Calculated properties

When Nb2MgPb3O9 (alloy, Pm-3m) is measured, the band gap is 3.41 eV (spectroscopic ellipsometry). We ran DFT-HSE06 on orthorhombic Nb$_{2}$MgPb$_{3}$O$_{9}$ (#65) and found that its calculated bandgap is 3.03 eV.
When a 2D slab of rhombohedral Bi$_{2}$CoSe$_{4}$ (#166) (1 monolayer) is calculated with rev-vdW-DF2, the calculated bandgap is 0.00 eV.
When LiBaSb (P63/mmc) is calculated with HSE06@PBE, the calculated bandgap is 1.13 eV.
When monoclinic Cs$_{3}$I$_{3}$O$_{8}$ (#8) is calculated with DFT-HSE06, the calculated bandgap is 2.80 eV.
Measurements on C (diamond, Fd-3m) at ambient pressure find a band gap of 5.5 eV (bulk). When C (Fd-3m) (at 3 GPa) is calculated with HSE06@PBE, the calculated bandgap is 5.29 eV.
We ran r2SCAN+rVV10 on monoclinic BePbF$_{4}$ (#11) and found that its calculated bandgap is 5.69 eV.
We ran DD-r2SCANH with spin-orbit coupling on LiLuO2 (Pnma) and found that its calculated bandgap is 7.52 eV.
We ran DFT-r2SCAN on Ir2B (P63/mmc) and found that its calculated bandgap is 0.00 eV.
When rhombohedral NaNCO (#160) is calculated with DFT-r2SCAN, the calculated bandgap is 5.00 eV.
In experiments on SiC (4H, P63mc) at ambient pressure, the band gap is 3.2 eV (300 K). We ran DFT-HSE06 on SiC (P3m1) (at 7.5 GPa) and found that its calculated bandgap is 2.68 eV.
In the lab, unstrained LiF (NaCl structure, Fm-3m) shows a band gap of 13.6 eV. When cubic LiF (#225) (biaxially strained by +2% in the (111) plane) is calculated with WC, the calculated bandgap is 8.43 eV.
We ran r2SCAN+U on rhombohedral WNiHg$_{2}$O$_{6}$ (#146) and found that its calculated bandgap is 0.49 eV.
In experiments on GaAs (F-43m), the band gap is 1.42 eV (zincblende, 300 K, spectroscopic ellipsometry). When zinc-blende GaAs (F-43m) is calculated with DFT-PBE (remark: doubtful: the gap is so narrow that the bands may be crossed or inverted), the calculated bandgap is 0.10 eV.
Experiment gives GaTe0.5Se0.5 (alloy, monoclinic, C2/m) a band gap of 1.8 eV (nanostructure, photoluminescence). We ran HSE06@PBE on a 2D slab of rhombohedral ordered GaTe$_{0.5}$Se$_{0.5}$ (#160) (2L) and found that its calculated bandgap is 1.58 eV.
In the lab, GaNb3 (Pm-3n) shows a band gap of 0 eV (a metal, no gap). We ran WC on A15 GaNb$_{3}$ and found that its calculated bandgap is 0.00 eV.
When GaP (sphalerite, F-43m) at ambient pressure is measured, the band gap is 2.24 eV (298 K). We ran GW (G0W0 from PBEsol) on zinc-blende GaP (#216) (external pressure of 1 GPa) and found that its calculated bandgap is 2.03 eV.